Computed values

According to r2SCAN+rVV10 with HSE06 band edges, Sb on Se's site in In6Se7 (P21/m) (site 2e at 0.24 0.25 0.23, in the growth that favours it most) has a formation energy with Fermi level in mid gap of 0.63 eV.
According to HSE06+BSE, ZrMo₂O₈ (P3̄m1, trigonal) (+2% uniaxial strain along [1-100]) has a binding energy of the lowest direct exciton of 1.232 eV, an energy of the lowest bright exciton of 3.670 eV and a refractive index at 589 nm with excitons of 2.108.
According to r2SCAN+U, Y2NiB4O10 (P21/c) has a nearest neighbours (B–O) of 1.41 Å, a nearest neighbours (Ni–O) of 2.00 Å and a nearest neighbours (Y–O) of 2.22 Å.
When Sr2TiO4 (I4/mmm) is measured, the band gap is 3.46 eV (K2MgF4-type layered perovskite, powder, diffuse reflectance spectroscopy). At the an optimally tuned hybrid with spin-orbit coupling level, K2NiF4-type Sr₂TiO₄ shows a calculated band gap of 4.1 eV.
At the HSE06+D3(BJ) level, BrF₅ (Cmc2₁, orthorhombic) shows a calculated smallest direct gap of 5.865 eV.
At the DFT-r2SCAN level, V6Mo5Si (Immm) shows a shear modulus of 84.7 GPa, a Young's modulus of 226 GPa, a Poisson ratio of 0.34, a density of 8.00 g/cm³, a hydrostatic bulk modulus of 230 GPa and a universal anisotropy index of 0.18.
According to DFT-HSE06, Mg₂ZnO₃ (Cmc2₁, orthorhombic) has a calculated band gap of 4.2 eV.
According to HSE06 + spin-orbit coupling, electrons in Sr3ZnPtO6 (R-3c) has a Seebeck coefficient at 900 K (doping 1e+18 per cm³) of -880 μV/K, a Seebeck coefficient at 900 K (doping 1e+19 per cm³) of -682 μV/K, a Seebeck coefficient at 900 K (doping 1e+20 per cm³) of -484 μV/K and a Seebeck coefficient at 900 K (doping 1e+21 per cm³) of -288 μV/K.
At the r2SCAN + spin-orbit coupling level, holes in Na2CuAs (Cmcm) (remark: The undoped crystal's own electrons and holes change the coefficient by 10 μV/K or more up to 10¹⁹ per cm³ at 900 K, and the second set's often at heavier doping and lower temperature too. Those values hang on the gap, and on giving electrons and holes the same relaxation time. r2SCAN usually makes a gap too narrow. HSE06 gives these bands a gap of 1.27 eV) shows a highest power factor over relaxation time (300 K) of 19 ×10¹⁰ W/(m K² s), a highest power factor over relaxation time (600 K) of 37 ×10¹⁰ W/(m K² s) and a highest power factor over relaxation time (900 K) of 51 ×10¹⁰ W/(m K² s).
According to DFT-r2SCAN, HgRhTeO₆ (C2/c, monoclinic) has a nearest neighbours (Te–O) of 1.93 Å, a nearest neighbours (Rh–O) of 1.94 Å and a nearest neighbours (Hg–O) of 2.29 Å.
At the PET-OMat-S (machine-learned potential) level, La₂FeAlSe₆ (Fm3̄m, cubic) shows a formation energy of -1.0 eV per atom.
At the the RPA on formation and cohesion (on r2SCAN's orbitals) level, Ca₃AsP₂ (P6̄2m, hexagonal) shows a cohesive energy by the RPA of 3.56 eV per atom.
At the r2SCAN + spin-orbit coupling level, mobile electrons in MgSnF₆ (R3̄, rhombohedral) shows a Seebeck coefficient at 300 K (doping 1e+18 per cm³) of -441 μV/K, a Seebeck coefficient at 300 K (doping 1e+19 per cm³) of -248 μV/K, a Seebeck coefficient at 300 K (doping 1e+20 per cm³) of -89 μV/K and a Seebeck coefficient at 300 K (doping 1e+21 per cm³) of -21 μV/K.
As measured, SrIrO3 (orthorhombic perovskite, Pnma) has a work function of 5.3 eV (film, XPS secondary electron cut-off). At the DFT-r2SCAN level, the (001) perovskite SrIrO₃ surface (terminated by half a plane of Sr₂Ir₂ over O) shows a work function of 3.4 eV.
As measured, NiTe2 (P-3m1) has a volume of 22.94 Å³/atom (diffraction). At the vdW-DF-cx level, 1T-NiTe2 (P-3m1) shows a volume of 22 Å³ per atom.
According to DFT-HSE06, C on O's site in WO3 (P-421m) (site 4e at 0.24 0.74 0.51) (remark: further charges may be stable; The perfect crystal gains by a distortion that a defect or a carrier set off in another calculation, so it is probably unstable at 0 K, and these numbers are for the undistorted form) has a transition level above valence band (+4/+3) of 2.31 eV, a transition level below conduction band (+4/+3) of 0.17 eV, a transition level above valence band (+3/+2) of 2.38 eV, a transition level below conduction band (+3/+2) of 0.10 eV, a transition level above valence band (+2/+1) of 2.44 eV and a transition level below conduction band (+2/+1) of 0.04 eV.
According to DFT-r2SCAN, In₂WO₆ (P2₁2₁2₁, orthorhombic) has a distance to the next valence band of 0.00 eV.
At the DFT-r2SCAN level, Ta₂MnFe (Fm3̄m, cubic) shows a sizes of spin moments (with spin-orbit coupling, Mn) of 0.17 μB and a sizes of spin moments (with spin-orbit coupling, Fe) of 1.55 μB.
At the DFT-r2SCAN level, ordered Ga₀.₆₂₅Al₀.₃₇₅Bi (Amm2, orthorhombic) shows a density of states within about 0.4 eV of the Fermi level of 0.064 states/eV per atom.
According to r2SCAN+U, Mn3O2F4 (P42/mnm) (at 600 K) has a lattice thermal conductivity (a) of 3.2 W/(m K), a lattice thermal conductivity (b) of 3.2 W/(m K) and a lattice thermal conductivity (c) of 5.8 W/(m K).
At the DFT-r2SCAN level, MoGaAl (P-1) shows a resistivity times mean free path along worst axis of 69.4 ×10⁻¹⁶ Ω m².
At the PET-OMat-S (machine-learned potential) level, Ti₂Ni₂Cu₂InAl (P4̄m2, tetragonal) shows an elastic constant C44 of 83.31 GPa, a Poisson's ratio (Hill average) of 0.325, a longitudinal speed of sound in a polycrystal of 5.425 km/s, a transverse speed of sound in a polycrystal of 2.762 km/s and an elastic Debye temperature of 383.1 K.
At the DD-RSH-CAM level, AsFBr₂ (Cm, monoclinic) (on the lattice of AsFCl2) shows a calculated smallest direct gap of 4.571 eV.
At the r2SCAN+SOC level, MgNb₂Pt₄Zn (R3̄m, rhombohedral) shows a formation energy of -0.6 eV per atom.